When K2PdC2 (space group P-3m1) is calculated with PBEsol, the calculated smallest valence-to-conduction band gap at the same k-point is 1.350 eV. When it is measured, the smallest direct gap is 2.55 eV (powder, diffuse reflectance).

We ran GW (G₀W₀@LDA) on rocksalt strontium sulfide (space group Fm3̄m) and found that its calculated smallest valence-to-conduction band gap at the same k-point is 4.606 eV. Experiment gives it a smallest direct gap of 4.83 eV (NaCl type, single crystal, 2 K, direct gap at X point).

When rocksalt lead sulfide is calculated with GW (G₀W₀@PBE), the calculated smallest valence-to-conduction band gap at the same k-point is 0.874 eV. Experiment gives PbS (Fm-3m) a smallest direct gap of 0.41 eV (rocksalt, 300 K, direct).

When a M-yttrium niobate(010) slab (film thickness 16.6 Å) is calculated with PBE0@PBE, the calculated smallest valence-to-conduction band gap at the same k-point is 6.175 eV. Experiment gives bulk YNbO4 (C2/c) a band gap of 4.4 eV (transmittance).

We ran HSE06@PBE on NaSbTe₂ (space group R3̄m) ([0001] axis strained by +3.6%, remaining dimensions unchanged) and found that its calculated smallest valence-to-conduction band gap at the same k-point is 1.550 eV. Experimentally, unstrained NaSbTe2 (alloy, Fm-3m) has a band gap of 0.47 eV.

When 2H-tin disulfide (space group P3̄m1) ((0001) in-plane biaxial strain of +1%) is calculated with GW (G₀W₀@PBE), the calculated smallest valence-to-conduction band gap at the same k-point is 2.180 eV. As measured, unstrained SnS2 (CdI2 type, P-3m1) has a smallest direct gap of 2.88 eV (single crystal, forbidden direct transitions, optical absorption).

We ran GW (G₀W₀@PBE) on GeIn₂O₇Si (space group Cm) and found that its calculated smallest valence-to-conduction band gap at the same k-point is 4.432 eV.

We ran GW (G₀W₀@PBE) on rock-salt RbI (space group Fm-3m) (at 2 GPa) and found that its calculated smallest valence-to-conduction band gap at the same k-point is 6.189 eV. Measurements on RbI (NaCl structure, Fm-3m) at ambient pressure find a band gap of 6.3 eV.